orthorhombic ordered Cd0.5Mg0.5S0.75Se0.25 (Pmm2) by GW (G₀W₀@r2SCAN) => computed band-gap energy 3.2 eV
rhombohedral In3Se (R-3m), (11-20) surface plane, 9.8 Å thick film by HSE => electronic density of states near the Fermi level (within about 0.2 eV) 0.363 states/eV per atom
monoclinic CrF5Ga (C2/c) by r2SCAN+U shifted to the HSE06 gap => long-wavelength refractive index 1.46, ion-clamped dielectric constant 2.13, refractive index at a wavelength of 589 nm 1.47, birefringence Δn at long wavelengths 0.011, birefringence at 589 nm 0.009, Abbe number Vd 74
tetragonal AsSSc (P4/nmm) by r²SCAN => wavelength of the reflectance dip 410 nm, reflectivity at the dip 40 %
monoclinic In2O7V2 (Cm) by r2SCAN+U => electric field gradient Vzz at In -4.65 ×10²¹ V/m², ηQ(In) 0.67, abs(CQ) for In 86.8 MHz, highest-frequency In NQR line 13.9 MHz
trigonal O2SrZn (P3121) by r²SCAN => electron polaron coupling constant α 2.41, electron polaron binding energy Ep 106 meV, polaron effective mass m*p (electron) 0.61 m_e, Frohlich coupling strength for holes 7.76, mean energy of the longitudinal polar phonons 43 meV
trigonal F6IrTl2 (P-3m1) by r²SCAN => mean-field ordering temperature 6.9 K, paramagnetic Curie–Weiss temperature -6.1 K
tetragonal PuSb (P4/mmm) by r2SCAN+rVV10 => plasma frequency 2.09 eV, root mean square (RMS) electron velocity on the Fermi surface 2.60 ×10⁵ m/s, ρ0λ product 34.2 ×10⁻¹⁶ Ω m², smallest principal plasma frequency 1.86 eV, maximum plasma frequency 2.20 eV, product of bulk resistivity and mean free path (ρ0λ) along the optimal axis 31.5 ×10⁻¹⁶ Ω m²
monoclinic Ca4F2O7Si2 (P21/c), S dopant on a F site, Wyck. 4e, frac. coords [0.43, 0.51, 0.6] by r2SCAN with HSE06 band edges => triple donor level (3+/2+) below Ec 6.26 eV, double donor level (2+/+) above Ev 1.48 eV, double donor level (2+/+) below Ec 4.97 eV, donor level (+/0) above Ev 2.08 eV, donor level (+/0) below Ec 4.38 eV
SrH2 (P63/mmc) by r²SCAN => compression modulus 41 GPa [measured: bulk modulus = 42.4 GPa (extrapolated to zero pressure from above about 7 GPa, at room temperature, by x-ray diffraction under compression, on a powder)]
monoclinic CCrK2O7P (P21/m) by r2SCAN+U shifted to the HSE06 gap => index of refraction for b-polarized light (589 nm) 1.58, principal refractive index at 589 nm (axis close to the bc-plane normal) 1.61, principal index of refraction at λ = 589 nm with vibration direction 5° from c 1.68
NaHSeO4 (P21/c), at 300 K by r²SCAN => cubic anharmonicity of the forces at classical thermal amplitudes as a percentage of the harmonic term 17
monoclinic CaSe4Sn3 (Pm) by r2SCAN+rVV10 => shortest Sn–Se distance 2.74 Å, shortest Ca–Se distance 2.90 Å
Sb3Te2S (P-3m1) by r2SCAN+rVV10 => mean atoms-in-molecules (AIM) charge on Sb 0.55 e, mean atoms-in-molecules (AIM) charge on Te -0.37 e, mean atoms-in-molecules (AIM) charge on S -0.90 e
cubic Al10Nb (Fd-3m) by r²SCAN => V/N 18 A^3/atom
La6Y5Mg (Immm) by r²SCAN => V/N 35 A^3/atom
hexagonal F3Y (P63cm) by r²SCAN => ordinary index of refraction no (E ⊥ c) 1.634, refractive index for light polarized along the c axis 1.623 [measured: F3Y (Pnma): refractive index = 1.46 (at 2500 nm)]
Hf4RhPd (Cmmm) by r²SCAN => compression modulus 151 GPa
monoclinic BaFe2GeSe6 (C2/c) by r²SCAN => V/N 29 A^3/atom
tetragonal HfIn5Ir (P4/mmm) by MS-B86bl => E_f -0.2 eV/atom
YZrCu2Ga2 (P-6m2) by BEEF-vdW => V/N 18 A^3/atom
orthorhombic Se2Si, +3% (001) biaxial strain, out-of-plane dimension fixed by HSE06@PBE => computed band-gap energy 2.8 eV [measured: unstrained Se2Si (phase not stated): band gap = 2.4 eV]
NbPdZn2 (P4/mmm) by r²SCAN => shortest Pd–Zn distance 2.62 Å, shortest Nb–Zn distance 2.80 Å
tetragonal CaNi2P2 (I4/mmm) by r²SCAN => average volume of calcium atoms by Bader partitioning 11.9 Å3, average volume of nickel atoms by Bader partitioning 12.0 Å3, average volume of phosphorus atoms by Bader partitioning 17.3 Å3